First-principles data

At the SevenNet-l3i5+D3(BJ) (machine-learned potential) level, RbCsSb2F8 (C2) (remark: doubtful: it relaxed to a cell whose proportions differ from the given one's by over 8%) shows a bulk modulus of 14 GPa.
According to MACE-MPA-0 (machine-learned potential), KHCl2 (C2/c) (remark: doubtful: it relaxed to a cell whose proportions differ from the given one's by over 8%) has a bulk modulus of 11 GPa.
At the DFT (r2SCAN) level, CuHf4N2 (P6_3/mmc) shows a bulk modulus of 177 GPa.
According to DFT (r2SCAN), Ga2Fe4MoHf (P4/mmm) has a bulk modulus of 148 GPa.
At the BEEF-vdW level, gamma-copper monobromide shows a bulk modulus of 36 GPa. As measured, CuBr (F-43m) has a bulk modulus of 36.6 GPa (powder, high-pressure neutron diffraction).
At the r2SCAN+U level, NiRhF6 (R-3) shows a bulk modulus of 45 GPa.
According to DFT (r2SCAN), NaLiSi2O5·2H2O (C2/c) has a bulk modulus of 53 GPa.
At the DFT-PBEsol level, BaZnGa2 (Cmcm) shows a bulk modulus of 45 GPa.